{"compound": "MgIn2Te4", "space_group": "P-42m, no. 111", "method": "r²SCAN+rVV10 and r²SCAN", "elastic constant (C11) [GPa]": 44.0, "elastic constant (C12) [GPa]": 28.7, "elastic constant (C13) [GPa]": 22.5, "elastic constant (C33) [GPa]": 37.8, "elastic constant (C44) [GPa]": 19.8, "elastic constant (C66) [GPa]": 24.6}
{"compound": "Sc3Ag2In3", "space_group": "P-62m, no. 189", "method": "DFT (r2SCAN)", "permittivity at 633 nm (ε1)": -3.8, "permittivity at 633 nm (ε2)": 18}
{"compound": "ordered Ga0.5Al0.5O", "space_group": "R-3m, no. 166", "system": "(10-11) facet, top layer half a layer of Ga, then O", "method": "DFT (r2SCAN)", "surface energy [J/m²]": 1.6}
{"compound": "MgMn5Ti(PO4)6", "space_group": "P1, no. 1", "method": "r²SCAN+U", "magnetisation [T]": 0.13}
{"compound": "Zr3CrAl3Si2", "space_group": "P-62m, no. 189", "method": "PBEsol+SOC", "density of states within about 0.2 eV of the Fermi level [states/eV per atom]": 0.685, "largest spin moment on one atom [μB]": 1.493, "largest orbital moment on one atom, in size [μB]": 0.016}
{"compound": "RhTi6N4", "space_group": "Cmcm, no. 63", "method": "DFT (r2SCAN)", "mean Bader basin volume (Rh) [Å³]": 23.3, "mean Bader basin volume (Ti) [Å³]": 9.0, "mean Bader basin volume (N) [Å³]": 11.6}
{"compound": "Na3YBi2Se6", "space_group": "C2/m, no. 12", "method": "r²SCAN+rVV10", "hole mass (at 4° from a) [m_e]": 0.30, "hole mass (along b) [m_e]": 0.82, "hole mass (at 4° from the normal to the ab plane) [m_e]": 1.5}
{"compound": "TiRh2Pt", "space_group": "P4/mmm, no. 123", "method": "DFT (r2SCAN)", "states at the Fermi level per eV per atom of its element (Ti 3d)": 0.30, "states at the Fermi level per eV per atom of its element (Rh 4d)": 0.58, "states at the Fermi level per eV per atom of its element (Pt 5d)": 0.34}
{"compound": "CdZnTeSe", "space_group": "R3m", "method": "r²SCAN+rVV10", "electron density of states mass [m_e]": 0.099, "effective density of conduction states at 300 K [per cm³]": 7.8e+17, "distance to the next conduction band [eV]": 2.32, "hole mass [m_e]": 0.55, "hole density of states mass [m_e]": 1.3, "effective density of valence states at 300 K [per cm³]": 3.7e+19}
{"compound": "ordered Ge0.125Si0.875O2", "space_group": "Cmmm, no. 65", "method": "hybrid DFT (HSE06)", "computed band gap with spin-orbit coupling [eV]": 6.79, "density [g/cm³]": 4.58, "energy above competing phases [meV/atom]": 170}
{"compound": "Hg(NO3)(OH)", "space_group": "P2_1/c, no. 14", "system": "hole carriers", "method": "r²SCAN with spin–orbit coupling", "remark": "The holes are so heavy that they may hop rather than move in bands, which the calculation assumes", "highest power factor over relaxation time (300 K) [×10¹⁰ W/(m K² s)]": 8.9, "highest power factor over relaxation time (600 K) [×10¹⁰ W/(m K² s)]": 11, "highest power factor over relaxation time (900 K) [×10¹⁰ W/(m K² s)]": 9.8}
{"compound": "CoIr", "space_group": "C2/m", "method": "DFT (r2SCAN)", "mean interband ε2 from 800 to 2500 nm": 47}
{"compound": "CaY2SnO6", "space_group": "R3, no. 146", "system": "+4.5% biaxial strain in the (10-10) plane, other dimensions held", "method": "DFT (LDA)", "computed band gap [eV]": 2.9}
{"compound": "RbAg2CuS2", "space_group": "I4/mmm", "system": "on the lattice of RbNa2CuS2", "method": "hybrid DFT (HSE06)", "computed band gap [eV]": 1.2}
{"compound": "Ti2TaGe3", "space_group": "Pmmm, no. 47", "method": "r²SCAN-L", "density of states within about 0.2 eV of the Fermi level [states/eV per atom]": 0.725}
{"compound": "Tl5Se2I", "space_group": "I4/mcm, no. 140", "method": "r²SCAN+rVV10 and r²SCAN", "electron Frohlich coupling": 0.872, "electron polaron binding [meV]": 13, "electron polaron mass [m_e]": 0.26, "hole Frohlich coupling": 1.06, "hole polaron binding [meV]": 16, "hole polaron mass [m_e]": 0.36}
{"compound": "MgCuAl", "space_group": "Imma, no. 74", "system": "at 5 GPa", "method": "EAM (force field)", "lowest optical phonon at the zone centre (negative if imaginary) [cm⁻¹]": 59.59}
{"compound": "amorphous Ba0.6Al0.4O1.2 on Si", "method": "dielectric-dependent PBE0", "remark": "a learned potential made the glass; this method failed its lab check", "computed insulator gap [eV]": 5.357}
{"compound": "CaMgSi2O6", "space_group": "C2/c, no. 15", "system": "substitutional fluorine impurity at the oxygen site (F_O), site 8f at 0.13 0.1 0.69, in the growth that favours it most", "method": "r²SCAN with HSE06 band edges", "formation energy with Fermi level in mid gap [eV]": 0.28}
{"compound": "MgSnAsP", "space_group": "I2_12_12_1, no. 24", "system": "conduction electrons", "method": "r²SCAN with spin–orbit coupling", "Seebeck coefficient at 600 K (doping 1e+18 per cm³) [μV/K]": -347, "Seebeck coefficient at 600 K (doping 1e+19 per cm³) [μV/K]": -177, "Seebeck coefficient at 600 K (doping 1e+20 per cm³) [μV/K]": -140, "Seebeck coefficient at 600 K (doping 1e+21 per cm³) [μV/K]": -105}
{"compound": "SrY2O4", "space_group": "Cmcm, no. 63", "observed": "SrY2O4 (Pnma): band gap = 6.1 eV (vacuum-ultraviolet reflectance)", "method": "hybrid DFT (HSE06)", "computed least direct gap [eV]": 4.76}
{"compound": "BaCu2SnSe4", "space_group": "Ama2", "observed": "density = 5.501 g/cm³ (orthorhombic, calculated from X-ray cell)", "method": "r²SCAN+rVV10", "energy above hull [meV/atom]": 4, "cohesive energy [eV/atom]": 3.97, "density [g/cm³]": 5.56, "formation energy with spin-orbit coupling [eV/atom]": -0.868}
{"compound": "CuAg14In", "space_group": "Amm2, no. 38", "method": "DFT (r2SCAN)", "mean Bader charge (Cu) [e]": 0.05, "mean Bader charge (Ag) [e]": -0.04, "mean Bader charge (In) [e]": 0.44}
{"compound": "SnMo5O8", "space_group": "P2_1/c, no. 14", "method": "hybrid DFT (HSE06)", "computed band gap [eV]": 0.4}